DFT results

We ran DFT-r2SCAN on cubic CoNiP in #216 and found that its K0 is 201 GPa. When Ti8Ru3Pd in P4/mmm is calculated with DFT-r2SCAN, the K0 is 167 GPa. We ran r2SCAN+rVV10 on monoclinic BaSn2S3 in #11 and found that its K0 is 35 GPa. We ran revTPSS on BaTiSi3O9 in P-6c2 and found that its K0 is 112 GPa. In the lab, BaTiSi3O9 (P-6c2) shows a bulk modulus of 117.9 GPa (benitoite, low-pressure hexagonal, single crystal, single-crystal X-ray diffraction compression). We ran DFT-r2SCAN on Sc10Ge3Sb3 in P-62m and found that its K0 is 85 GPa. We ran DFT-r2SCAN on YInO3 in R-3 and found that its K0 is 160 GPa. When tetragonal CaPbCl4 in #123 is calculated with optB88-vdW, the K0 is 41 GPa. When monoclinic SrHf(AsO4)2 in #12 is calculated with DFT-r2SCAN, the K0 is 58 GPa. We ran DFT-r2SCAN on tetragonal FePd2Al3 in #123 and found that its K0 is 180 GPa. When orthorhombic MgHfNbN3 in #44 is calculated with DFT-PBEsol, the K0 is 254 GPa. When monoclinic Cs3SrBiZrTe3 in #14 is calculated with DFT-r2SCAN, the K0 is 11 GPa. When orthorhombic MgMnZn6 in #25 is calculated with DFT-r2SCAN, the K0 is 80 GPa.